Computed values

| Compound | Space group | Case | Theory | Remark | Result | observed |
|---|---|---|---|---|---|---|
| AlGaO₄Pb | P4/nbm, #125 | - | DFT (LDA) | - | computed lowest direct bandgap 2.388 eV | - |
| YAlSe3 | R3m | on the lattice of BiAlSe3 | rVV10 | - | computed lowest direct bandgap 1.466 eV | - |
| InS₆Sb₃ | P2₁/m, #11 | two-dimensional crystal, 2 layers | MS0 | doubtful: the cells may differ in a second way, such as a distortion that only some of them made, so their differences needn't come from the stated change | computed lowest direct bandgap 1.333 eV | - |
| Cd₅S₂SeTe₂ | I4̄m2, #119 | - | DSH | - | computed lowest direct bandgap 1.628 eV | - |
| ZrSnPt2Se8 | P1 | -1% biaxial strain in the (001) plane | GW (G0W0@r²SCAN) | - | computed lowest direct bandgap 1.366 eV | - |
| tantala (Ta₂O₅) | Cmmm, #65 | +1.2% biaxial strain in the (100) plane | DD-RSH-CAM+SOC | - | computed lowest direct bandgap 5.238 eV | unstrained Ta2O5 (Amm2): band gap 4.0 eV (powder, diffuse reflectance) |
| Pb7SnS6Se2 | P2/m | +1.5% biaxial strain in the (100) plane | PBE0 | doubtful: the k-points may have missed a band edge, or a crossing of bands | computed lowest direct bandgap 1.172 eV | - |
| AgHgSI | Pmma | +2.4% biaxial strain in the (001) plane, other dimensions held | DSH | - | computed lowest direct bandgap 2.759 eV | - |
| KSrSb | P63/mmc | (11-20) surface, 11.5 Å film | HISS | - | computed lowest direct bandgap 0.782 eV | - |
| AlAsB₃P₃ | Pm, #6 | - | HSE12s | - | computed lowest direct bandgap 1.199 eV | - |
| Hf₂S₂Se₈Sn₃ | P3m1, #156 | +4.5% biaxial strain in the (0001) plane | GLLB-SC | - | computed lowest direct bandgap 1.534 eV | - |
| NiRb₂S₂ | - | film with its surfaces parallel to the (010) planes, about 11 Å thick (on the ordered crystal's own axes), with O for the outermost S | hybrid DFT (HSE06) | - | computed lowest direct bandgap 1.036 eV | - |
| InLi₄Sc₃Te₈ | C2/m, #12 | - | HISS+SOC | - | computed lowest direct bandgap 0.468 eV; hole effective mass (harmonic mean over directions) 0.239 m₀ | - |
| ScBiOS2 | Ima2 | - | DSH | - | computed lowest direct bandgap 2.250 eV | - |
| Cu₂LaLuO₂Se₂ | P4mm, #99 | -2.4% uniaxial strain along [100], other dimensions held | hybrid DFT (HSE06) | - | computed lowest direct bandgap 2.175 eV | - |
| AlAsGa₄P₄ | Imm2, #44 | +1.6% biaxial strain in the (010) plane | DD-r²SCANH | - | computed lowest direct bandgap 2.146 eV | - |